First-principles data

- Ag₂BeSnS₄ [I4̄], mobile holes (h⁺): r2SCAN + SOC maximum power factor divided by relaxation time at room temperature 31 ×10¹⁰ W/(m K² s), maximum power factor divided by relaxation time at 600 K 47 ×10¹⁰ W/(m K² s), maximum power factor divided by relaxation time at 900 K 51 ×10¹⁰ W/(m K² s)
- ordered Ba₂.₅Sr₀.₅Bi₂ [C2/m]: r2SCAN+rVV10 ⟨q_Bader⟩(Ba) 1.22 e, ⟨q_Bader⟩(Sr) 1.37 e, ⟨q_Bader⟩(Bi) -1.87 e
- Rb2V2Br5Cl [Amm2]: r2SCAN+rVV10 (remark: not the ground state) net magnetization 0.60 Bohr magnetons per atom
- V₆NiSi [Pm3̄]: r2SCAN V 3d projected DOS at the Fermi level (states/eV per V atom) 1.21, Ni 3d projected DOS at the Fermi level (states/eV per Ni atom) 0.55, Si 3p projected DOS at the Fermi level (states/eV per Si atom) 0.21
- CaCoP₂O₇ [P1̄], calculated at 600 K: r2SCAN+U lattice thermal conductivity κL of an individual 100 nm crystallite along the a axis 1.2 W/(m K), intragranular κ_lat along the b axis (grain size 100 nm) 1.5 W/(m K), grain-interior phonon thermal conductivity parallel to c at 100 nm grain size 1.4 W/(m K)
- Ca₄ZnFe₃Si₈O₂₄ [P2]: r2SCAN+U E above hull 3 meV atom⁻¹, mass density 3.69 g/cm³
- Nb₆C₃N [R3]: PBEsol+DMFT largest persistent d-electron local moment in the paramagnet 0.088 μB, largest instantaneous d-shell magnetic moment 1.679 μB, quasiparticle mass renormalization 1.083
- MgZr₂Mn [P4/mmm]: r2SCAN volume 20.9 A^3/atom
- CuAsSe₂ [Cm]: r2SCAN+rVV10 vertical distance between the top and bottom atoms of a layer 2.79 Å, repeat distance per layer in the bulk 5.65 Å, d_min (interlayer, atom to atom) 3.59 Å
- Fr2KScCl6 [Fm-3m]: PBEsol (remark: without LO-TO splitting) highest Γ-point phonon frequency 300 1/cm
- SrAu3Ga4 [P4/mmm]: r2SCAN (remark: metallic, and in good metals electrons carry most of the heat) B/G 3.62, longitudinal sound velocity vL 3.35 km/s, transverse acoustic velocity 1.51 km/s, Debye sound velocity vD 1.70 km/s, θ_Debye 184 K, minimum lattice contribution to the thermal conductivity 0.47 W/(m K)
- C₄H₆FN₃Zn [I4̄2d]: r2SCAN+rVV10 volume 9.6 A^3/atom; vs observed: volume = 9.76 Å³/atom (293 K, diffraction)
- D019 Mg₃Al: r2SCAN optical reflectivity R at 450 nm 86 %, optical reflectivity R at 550 nm 85 %, optical reflectivity R at 633 nm 85 %, optical reflectivity R at 650 nm 85 %
- ErMnGe [Pnma]: r2SCAN shear modulus of elasticity 56 GPa, Young's modulus of elasticity 138 GPa
- VMnP [Pnma]: r2SCAN elastic tensor component C11 336 GPa, elastic tensor component C12 160 GPa, elastic tensor component C13 77.2 GPa, elastic tensor component C22 299 GPa, elastic tensor component C23 114 GPa, elastic tensor component C33 292 GPa
- GaBiTe [Pnma]: HSE06 calculated band-gap energy 0.83 eV